Simulation summary

Formula & Space group & Case & Method & Remark & Result & lab value \\
\hline
Co$_{3}$TeO$_{6}$ & R3, #146 & - & r2SCAN+U+rVV10 & the magnetic order is undecided & maximum magnetic moment on an individual atom 2.59 Bohr magnetons; magnetic polarization J 0.00 T; magnetic energy difference ΔE = E$_{other}$ − E$_{FM}$ (lowest-energy other order) -12 meV per magnetic atom & ordered moment 2.87 μB (for Co, 1.5 K, neutron powder diffraction) \\
TaRuRhAl & P4mm, #99 & - & r2SCAN meta-GGA & - & lattice parameter along the a axis 3.002 Å; length of lattice vector c 6.449 Å; density ρ 11.77 g cm⁻³; average nearest-neighbor distance ⟨d$_{NN}$⟩ 2.617 Å & - \\
ordered Mg$_{0.5}$Zn$_{0.5}$Ir & Fm$\bar{3}$m, #225 & - & r2SCAN meta-GGA & - & density ρ 14.00 g cm⁻³; cohesive energy of the solid 4.58 eV per atom; density of states at the Fermi level 0.81 per eV per atom & - \\
fluorite-type PtSn$_{2}$ & - & - & PBE+SOC & - & calculated band-gap energy 0.0 eV & - \\
NaCaPtSn & F$\bar{4}$3m, #216 & - & r2SCAN meta-GGA & - & average volume per atom 21 Å³ per atom & - \\
NbBr$_{2}$F$_{2}$ & Immm, #71 & - & r2SCAN+rVV10 & - & net magnetization 0.0 Bohr magnetons per atom & - \\
ordered Cd$_{0.5}$Zn$_{0.5}$S & P$\bar{4}$m2, #115 & under 0.5 GPa pressure & Stillinger-Weber (force field) & - & average volume per atom 22 Å³ per atom & - \\
HfTaNb$_{2}$N$_{4}$ & P4mm, #99 & - & DFT (PBEsol) & - & minimum optical phonon frequency ω$_{min}$ at the Γ point (imaginary modes negative) 66.04 cm^-1 & - \\
Ti$_{2}$TaAu & Fm$\bar{3}$m, #225 & - & r2SCAN meta-GGA & - & formation energy from the elements -0.1 eV per atom & - \\
RuAl & P3m1, #156 & keeping the AgAl lattice & PW91 & - & electronic DOS in a window of about ±0.2 eV centered on the Fermi energy 0.709 states/eV per atom; ⟨v$_{F}$⟩ 3.029 10⁵ m/s & - \\
CaF2-type PtAl$_{2}$ & - & under 1.5 GPa pressure & r2SCAN meta-GGA & - & minimum optical phonon frequency ω$_{min}$ at the Γ point (imaginary modes negative) 243.2 cm^-1; electron-phonon mass enhancement parameter λ 0.429; electron mean free path λ (300 K) 13.37 nm & - \\
Li2TiO3 & C2/m & - & DFT (PBE) & - & net magnetization 0.0 Bohr magnetons per atom & - \\